Calculated properties

[HSE06@PBE] Sr2AsBr (space group R-3m): calculated E_gap = 2.09 eV
[r²SCAN+U] Ca₇Mn₃F₂₀ (space group R3̄m): formation energy = -3.85 eV/atom
[r²SCAN+rVV10] Li₅BO₄ (space group Aea2): formation energy = -2.21 eV/atom
[r2SCAN] LaCo₂B₂ (space group I4/mmm): bulk resistivity at room temperature = 23.4 micro-ohm cm [experiment: resistivity 70 μΩ cm (polycrystal, 300 K, DC four-probe)]
[r²SCAN+rVV10] Ag5SbTe4 (space group Cmc21): volume = 26.8 Å³ per atom
[r2SCAN] Pb2WO4F2 (space group Aea2): volume = 14.8 Å³ per atom
[r2SCAN] Ni2MnIn (space group Fm-3m): highest magnetic moment on any atom = 3.85 Bohr magnetons, saturation magnetic polarisation Js = 1.03 T, modulus of the electron spin polarization P(EF) = 58 %, magnetic energy difference ΔE = E_other − EFM (lowest-energy other order) = 31.4 meV per magnetic atom [experiment: ordered moment 3.7 μB (for Mn, 15 K, XMCD), saturation moment per atom 1.143 μB (low-temperature magnetization)]
[LDA] Cd₂BeSe₃ (space group I4̄m2): softest optical mode frequency at q = 0 (negative if unstable) = 40.08 cm⁻¹
[GW (G₀W₀@PBE)] tetragonal BaTiO₃, -1.2% biaxial strain in the (001) plane: calculated E_gap = 3.42 eV [experiment: BaTiO3 (P4mm): band gap 3.2 eV (undoped)]
[LDA] Al contact on (110)-oriented GaP: Schottky barrier to the conduction band = 1.92 eV, log10 of the gap-state density at midgap = 14.25 per eV and cm², W_sep = 2.21 J/m² [experiment: Al on GaP: Schottky barrier for electrons 1.07 eV (300 K, n-type)]
[r2SCAN] Na5AlS4 (space group P-42m): effective mass of electrons = 0.35 m_e
[G0W0 with spin-orbit coupling] Fr₂CsScBr₆ (space group Fm3̄m): calculated E_gap = 6.41 eV